{"formula": "Be3(AsO4)2·2H2O", "sg": "No. 15", "xc": "r²SCAN", "maximum polar LO phonon wavenumber [cm^-1]": 3682}
{"formula": "ZnMg2F6", "sg": "No. 58", "case": "temperature: 300", "xc": "r²SCAN", "r2SCAN-BTE phonon thermal conductivity at room temperature, maximised over all directions [W m⁻¹ K⁻¹]": 13.99, "isotropic average of the lattice thermal conductivity tensor at room temperature without isotopic disorder (phonon Boltzmann equation, r2SCAN meta-GGA) [W m⁻¹ K⁻¹]": 9.68, "relative weight of four-phonon processes in the scattering of heat-conducting phonons at room temperature (r2SCAN Boltzmann transport) [%]": 8.0, "thermal-conductivity-weighted median phonon mean free path at room temperature from r2SCAN BTE calculations [nm]": 18.3, "BTE-calculated LTC along the a axis at room temperature using r2SCAN [W m⁻¹ K⁻¹]": 6.42, "component of the lattice thermal conductivity tensor along b at room temperature (DFT-r2SCAN, BTE) [W m⁻¹ K⁻¹]": 8.30}
{"formula": "Ca2AuGeSi2", "sg": "Fmmm", "xc": "r²SCAN", "imaginary dielectric function ε2 (interband only) at 0.5 eV": 14, "imaginary dielectric function ε2 (interband only) at 0.75 eV": 22, "imaginary dielectric function ε2 (interband only) at 1 eV": 17, "imaginary dielectric function ε2 (interband only) at 1.25 eV": 8.9, "imaginary dielectric function ε2 (interband only) at 1.5 eV": 8.7, "imaginary dielectric function ε2 (interband only) at 2 eV": 16}
{"formula": "C6H5N3", "sg": "No. 33", "xc": "r²SCAN", "crystallographic density Dx [g/cm^3]": 1.32, "formation energy with respect to competing phases [meV/atom]": 175, "cohesive energy (E_coh) [eV atom⁻¹]": 5.12}
{"formula": "ZnRh3Ni4", "sg": "No. 139", "xc": "r²SCAN", "free-carrier plasma energy without interband screening [eV]": 4.46, "lowest of the three principal unscreened plasma energies [eV]": 3.49, "negative of the ratio of the real to the imaginary part of the permittivity at 633 nm": 0.70, "αs (opaque sample) [%]": 26, "light transmittance τv of a 10 nm layer [%]": 16, "width of the hyperbolic region [eV]": 0.00}
{"formula": "LuHBrI", "sg": "No. 156", "xc": "optPBE-vdW", "me* [m_0]": 0.88}
{"formula": "cubic SiP2O7", "sg": "No. 205", "measured": "SiP2O7 (P21/c): volume = 10.88 Å³/atom (diffraction)", "xc": "vdW-DF3-opt2", "average volume per atom [Å³/atom]": 11}
{"formula": "C8H9NO3", "sg": "No. 4", "xc": "r2SCAN+rVV10", "energy separation ΔE to the next valence band [eV]": 0.06}
{"formula": "diamond (C)", "case": "substitutional tin paired with a hydrogen interstitial defect (Sn_C–H_i)", "xc": "HSE06", "binding energy of the complex for EF at the VBM (positive means attraction) [eV]": 1.05, "binding energy of the complex for EF at midgap (positive means attraction) [eV]": -0.07, "binding energy of the complex for EF at the CBM (positive means attraction) [eV]": -0.10, "binding energy of the complex for neutral pair from neutral constituents (positive means attraction) [eV]": -0.25}
{"formula": "In6Pt", "sg": "No. 123", "xc": "HSE03", "N(E) within ~0.4 eV of EF [states/eV per atom]": 0.430}
{"formula": "ZnCu2Rb3F9", "sg": "No. 164", "xc": "HSE06", "calculated minimum direct band gap [eV]": 3.22}
{"formula": "Rh2YCaAs2", "sg": "No. 164", "xc": "r²SCAN", "mean Bader atomic volume of calcium [Å^3]": 13.8, "mean Bader atomic volume of yttrium [Å^3]": 15.1, "mean Bader atomic volume of rhodium [Å^3]": 23.4, "mean Bader atomic volume of arsenic [Å^3]": 23.3}
{"formula": "La2BaTe3", "sg": "No. 71", "xc": "r2SCAN+rVV10", "real dielectric function ε1(633 nm)": 1.0, "imaginary part of the dielectric constant at a wavelength of 633 nm": 2.5}
{"formula": "NbK3Br2Cl6", "sg": "No. 12", "xc": "r2SCAN+rVV10", "electric field gradient Vzz at Nb [×10²¹ V/m²]": -2.24, "(Vxx − Vyy)/Vzz at the Nb site": 0.60, "modulus of the niobium nuclear quadrupole coupling e²Qq/h [MHz]": 17.3, "highest nuclear quadrupole resonance frequency of niobium [MHz]": 2.80, "electric field gradient Vzz at Br [×10²¹ V/m²]": 3.87, "(Vxx − Vyy)/Vzz at the Br site": 0.05}
{"formula": "Ge7Si9", "sg": "Pm", "case": "holes", "xc": "r2SCAN + spin-orbit coupling", "remark": "The undoped crystal's own electrons and holes change the coefficient by 10 μV/K or more up to 10¹⁸ per cm³ at 600 K and up to 10¹⁹ at 900 K, and the second set's often at heavier doping and lower temperature too. Those values hang on the gap, and on giving electrons and holes the same relaxation time. r2SCAN usually makes a gap too narrow. HSE06 gives these bands a gap of 0.95 eV", "(S²σ/τ)_max at room temperature subject to abs(S) ≥ 100 μV/K [×10¹⁰ W/(m K² s)]": 8.1}
{"formula": "melt-quenched amorphous B51H28N21 (mass density 2.017 g cm⁻³)", "xc": "r2SCAN+rVV10", "remark": "a learned potential made the glass", "harmonic cV at 100 K [J/(g K)]": 0.188, "harmonic cV at 150 K [J/(g K)]": 0.385, "harmonic cV at 200 K [J/(g K)]": 0.612, "harmonic cV at 250 K [J/(g K)]": 0.845, "harmonic cV at room temperature [J/(g K)]": 1.07, "harmonic cV at 400 K [J/(g K)]": 1.44}
{"formula": "Ni4Rh", "sg": "I4/m", "xc": "r²SCAN", "electric field gradient Vzz at Ni [×10²¹ V/m²]": 0.81, "(Vxx − Vyy)/Vzz at the Ni site": 0.67, "modulus of the nickel nuclear quadrupole coupling e²Qq/h [MHz]": 3.19, "highest nuclear quadrupole resonance frequency of nickel [MHz]": 1.71, "electric field gradient Vzz at Rh [×10²¹ V/m²]": 0.57, "(Vxx − Vyy)/Vzz at the Rh site": 0.00}
{"formula": "CsHP2O6", "sg": "No. 2", "xc": "r²SCAN", "modulus of the hydrogen nuclear quadrupole coupling e²Qq/h [MHz]": 0.113, "highest nuclear quadrupole resonance frequency of hydrogen [MHz]": 0.089}
{"formula": "In2Sr3P4", "sg": "No. 58", "case": "neutral missing strontium atom (V_Sr), in the strontium-rich limit", "xc": "r²SCAN", "formation energy [eV]": 4.7}
{"formula": "SrLi2I4", "sg": "No. 12", "case": "at the lattice parameters of Li2CaI4", "xc": "LC-ωPBE", "softest optical mode frequency at q = 0 (negative if unstable) [cm^-1]": 26.39}
{"formula": "Zn6RhTi", "sg": "No. 187", "xc": "r²SCAN", "shear modulus [GPa]": 47.7, "Young's modulus of elasticity [GPa]": 127, "Poisson's ratio ν": 0.34, "crystallographic density Dx [g/cm^3]": 8.08, "bulk modulus of elasticity [GPa]": 129, "universal anisotropy index (5G_V/GR + KV/KR − 6)": 0.73}
{"formula": "Ni3MgSi2", "sg": "No. 191", "xc": "r²SCAN", "free-carrier plasma energy without interband screening [eV]": 5.46, "lowest of the three principal unscreened plasma energies [eV]": 3.75, "lowest bulk plasmon energy [eV]": 19.11, "negative of the ratio of the real to the imaginary part of the permittivity at 633 nm": 0.25, "αs (opaque sample) [%]": 41, "light transmittance τv of a 10 nm layer [%]": 28}
{"formula": "Al3GaN3P", "sg": "No. 38", "case": "neutral missing phosphorus atom (V_P), 64-atom supercell, elemental reference states", "xc": "r2SCAN+D3(BJ)", "remark": "doubtful: it includes the strain energy of another functional's geometry", "formation energy [eV]": 0.4}
{"formula": "BaZrS3", "sg": "Cc", "xc": "r2SCAN+rVV10", "me* [m_0]": 0.34}